Simulation summary

Within r2SCAN, MoV₆ in No. 12 is found to have a net magnetic moment of 0.00 μB/atom.

Na2VO3 in C2/c was studied in r2SCAN, where its formation energy equals -2.29 eV/atom.

Experiment gives TbMnO3 (Pnma) a static permittivity of 18.33 (single crystal, along b, 5 K, infrared reflectivity). TbMnO3 in Pnma was studied in PBE+U, where its static dielectric constant equals 19.7.

Ba₇FeB₆O₁₈ in No. 148 was studied in r2SCAN+U, where its electrons per atom (filled shells, O 2p) equals 5.1 and its band centre from the Fermi level (filled shells, O 2p) equals -2.39 eV.

As measured, TiSi2 (Fddd) has a band gap of 0 eV (a metal, no gap). C40 TiSi₂ was studied in HSE06, where its calculated band gap equals 0.00 eV.

In experiments on ZrO2 (phase not stated), the electronic permittivity is 4.84 and the refractive index is 2.2 (average index). ZrO2 in Pca21 was studied in r2SCAN, where its lowest optical phonon at the zone centre (negative if imaginary) equals 121.2 cm⁻¹, its mean electronic relative permittivity equals 5.038 and its long-wavelength refractive index (mean over directions) equals 2.245.

AlRb₆P₃ in No. 11 was studied in r2SCAN+rVV10, where its electron density of states mass equals 0.28 m_e, its effective density of conduction states at 300 K equals 3.8e+18 per cm³, its distance to the next conduction band equals 0.75 eV, its hole mass equals 2.0 m_e, its hole density of states mass equals 1.9 m_e and its effective density of valence states at 300 K equals 6.3e+19 per cm³.

Within r2SCAN+rVV10, PuCaTe₂ in No. 164 is found to have a plasma frequency of 1.15 eV, a rms Fermi velocity of 2.45 ×10⁵ m/s, a resistivity times mean free path of 115 ×10⁻¹⁶ Ω m², a lowest plasma frequency of 0.27 eV, a highest plasma frequency of 1.40 eV and a resistivity times mean free path along best axis of 77.9 ×10⁻¹⁶ Ω m².